Reported measurements

HgPt (P4/mmm, 2 atoms per cell, diffraction) | experimental | unit cell volume 33.76 Å³
K2SmMoPO8 (Ibca, 104 atoms per cell, 298 K, diffraction) | experimental | unit cell volume 1706 Å³
Mn2Bi2Te5 (P-3m1, Z = 1) | experimental | unit cell volume 273.1 Å³
BaSi6N8O (Imm2, 32 atoms per cell, single crystal, single-crystal X-ray diffraction) | experimental | unit cell volume 379.4 Å³
Ca (fcc, Fm-3m, 4 atoms per cell) | experimental | unit cell volume 174.5 Å³
La3CoGaS7 (P63, 24 atoms per cell, 173 K, X-ray diffraction) | experimental | unit cell volume 538.1 Å³
SrMoO4 (tetragonal scheelite, I41/a, Z = 4, 300 K, powder XRD) | experimental | unit cell volume 349.1 Å³
ThB6 (Pm-3m, 7 atoms per cell, diffraction) | experimental | unit cell volume 69.59 Å³
LaB6 (CaB6 type, Pm-3m, 7 atoms per cell) | experimental | unit cell volume 71.68 Å³
ZnTe (F-43m, Z = 4, diffraction) | experimental | unit cell volume 225.8 Å³
H11AuC6S3Cl2 (P212121, 92 atoms per cell, 173 K, diffraction) | experimental | unit cell volume 1150 Å³
Ga3Te3I (Pnma, Z = 4, diffraction) | experimental | unit cell volume 894.6 Å³
SrNbO2N (alloy, I4/mcm, 20 atoms per cell, diffraction) | experimental | unit cell volume 264.2 Å³
Ta5Si3 (β, W5Si3 type, I4/mcm, Z = 4) | experimental | unit cell volume 493.9 Å³
La(FeAs)2 (I4/mmm, 10 atoms per cell, polycrystal, 295 K, powder X-ray diffraction) | experimental | unit cell volume 181.9 Å³
Ti2O3 (R-3c, hexagonal axes, Z = 6) | experimental | unit cell volume 316.9 Å³